Simulation summary

- V8GaC4 (P-1): r2SCAN meta-GGA a-axis length 2.862 angstrom, b lattice parameter 7.014 angstrom, cell parameter along the c axis 7.564 angstrom
- AlB₇N₈ (#156), biaxial ε_∥ = -1%, (0001) plane: r2SCAN meta-GGA a-axis length 2.593 angstrom, cell parameter along the c axis 17.39 angstrom, theoretical density 3.519 g/cm^3, ⟨d_NN⟩ 1.574 angstrom, minimum first-shell distance around B 1.532 angstrom, longest B bond length in the first coordination shell 1.590 angstrom
- Ta₂AlC MAX phase: DFT-LDA a-axis length 3.049 angstrom, cell parameter along the c axis 13.748 angstrom; vs measured: a = 3.07, c = 13.8 Å (MAX phase)
- NiZnGeO₄ (#63), S_{O} (2-fold site), 1/16 substitution: r2SCAN meta-GGA (remark: not the ground state) a-axis length 5.750 angstrom, b lattice parameter 8.808 angstrom, cell parameter along the c axis 6.186 angstrom, average distance from the dopant site to its nearest neighbor 2.173 angstrom, ΔV_atom/V_atom 4.135 %
- SnP₂S₆ (#146): revPBE+D3 a-axis length 5.937 angstrom, cell parameter along the c axis 18.590 angstrom; vs measured: a = 5.999, c = 19.424 Å (layered rhombohedral R3, hexagonal setting)
- wurtzite CuH: optB86b-vdW a-axis length 2.843 angstrom, cell parameter along the c axis 4.564 angstrom; vs measured: a = 2.89, c = 4.61 Å (wurtzite, X-ray and neutron diffraction)
- NbW₂C₃ (#187), N_{C} (next to 6 W), 1/12 substitution: r2SCAN meta-GGA a-axis length 2.946 angstrom, cell parameter along the c axis 8.566 angstrom, mean dopant-site bond length (CN = 6) 2.219 angstrom, ΔV_atom/V_atom -0.388 %
- C15 LaRh2 (Fd-3m): PBE0 a-axis length 7.621 angstrom; vs measured: a = 7.646 Å (C15, X-ray diffraction)
- CoIr₇ (#225): r2SCAN meta-GGA a-axis length 7.641 angstrom, theoretical density 20.91 g/cm^3, ⟨d_NN⟩ 2.702 angstrom
- ordered Cd₀.₅Zn₀.₅Se₀.₅Te₀.₅ (#156): r2SCAN meta-GGA a-axis length 4.312 angstrom, cell parameter along the c axis 14.27 angstrom, theoretical density 5.557 g/cm^3, ⟨d_NN⟩ 2.583 angstrom
- PtP (#166): r2SCAN meta-GGA a-axis length 3.932 angstrom, cell parameter along the c axis 14.77 angstrom, theoretical density 11.39 g/cm^3, ⟨d_NN⟩ 2.367 angstrom, minimum first-shell distance around P 2.367 angstrom, longest P bond length in the first coordination shell 2.492 angstrom
- Rb₂In₂(Te₄O₁₀)(TeO₃)₂ (#2): vdW-DF-cx a-axis length 5.772 angstrom, b lattice parameter 7.575 angstrom, cell parameter along the c axis 11.075 angstrom, α 79.52 deg, beta 89.39 deg, interaxial angle gamma 70.15 deg